| Formula | Space group | Case | measured | Functional | Remark | Result |
|---|---|---|---|---|---|---|
| AuSn$_5$Ge | P3m1 | NM calculation | - | r2SCAN | - | ρ 6.84 g/cm^3; cohesive energy of the solid 3.37 eV per atom; N(E$_F$) 0.16 per eV per atom |
| K$_2$Cr$_2$SiSe$_6$ | C2/m | - | - | r2SCAN+rVV10 | - | separation of the two highest valence bands in the VBM spin channel 0.00 eV |
| Zr3NiAl2N | Fd-3m | - | - | r2SCAN | - | Zr 4d partial density of states at the Fermi level per eV per Zr atom 0.45; Ni 3d partial density of states at the Fermi level per eV per Ni atom 0.19; Al 3p partial density of states at the Fermi level per eV per Al atom 0.11; N 2p partial density of states at the Fermi level per eV per N atom 0.033 |
| Ag4Al7 | Cm | - | - | r2SCAN | - | ω$_p$ 7.18 eV; rms electron group velocity at E$_F$ 10.4 ×10⁵ m/s; ρ$_0$ × λ 10.4 ×10⁻¹⁶ Ω m²; smallest principal plasma frequency 6.49 eV; ω$_p$,max 7.90 eV; resistivity scaling figure of merit ρλ for the best axis 8.82 ×10⁻¹⁶ Ω m² |
| Cu2FeSnSe4 | I-42m | - | Cu2FeSnSe4 (I-42m): band gap = 1.1 eV (film, optical transmission) | HSE06 | - | calculated direct band gap 1.03 eV; calculated E$_g$^SOC 1.02 eV |
| Pb$_2$ZnNpO$_8$ | Cmmm | - | - | r2SCAN shifted to the HSE06 gap | - | n (E ∥ a, λ = 589 nm) 2.31; refractive index n$_b$ at 589 nm 2.24; refractive index for 589 nm light polarised parallel to the c-axis 2.44 |
| CrTi15S32 | R-3m | - | - | r2SCANh | - | average volume per atom 19.5 Å³ per atom |
| amorphous titanium hafnium oxide (Hf/(Ti+Hf) = 0.08) | - | - | - | r2SCAN+rVV10 | a learned potential made the glass | Cahill-Pohl lower limit to the thermal conductivity at 300 K 1.2 W/m·K; κ$_{min}$ (Cahill-Pohl, high-T limit) 1.4 W/m·K; v$_L$ 6.26 km/s; S-wave velocity 3.19 km/s |
| Sr2CuGa3Sn4 | P-4m2 | - | - | r2SCAN | - | reflection dip wavelength λ$_{dip}$ 730 nm; R at the reflectance dip 56 % |
| B6 Co12 Pr1 | #166 | - | saturation moment per atom = 0.427 μB (4 K, at 2 T) | r2SCAN | 4f moments left out | net magnetization 0.51 Bohr magnetons per atom |
| MgBeB$_4$C$_4$ | Cm | (201) surface | - | r2SCAN+rVV10 | may be polar | surface energy γ 2.41 J/m² |
| RuO(SO$_4$) | C2/c | - | - | HSE06 | - | calculated direct band gap 2.30 eV |
| Y$_7$Rh$_3$ | P6$_3$mc | neutral O interstitial (O$_\text{i}$), 40-atom simulation cell | - | HSE06 | - | density of states within about 0.4 eV of the Fermi energy 0.804 states/eV per atom |
| Ti4Ta2C3S3 | C2/c | - | - | r2SCAN | - | 3p-projected electron count per S site in the occupied bands 4.6; S 3p-band center vs. E$_F$ (occupied states) -5.59 eV |
| PbSnSSe | R3m | - | - | PET-OMAD-S (machine-learned potential) | - | lowest zone-center optical phonon frequency (negative if imaginary) 39.13 cm⁻¹ |
| CuPt deposited on a-Al$_2$O$_3$ | - | - | - | r2SCAN with HSE06 band edges | a learned potential made the glass; doubtful | Φ$_{Bp}$ 3.437 eV |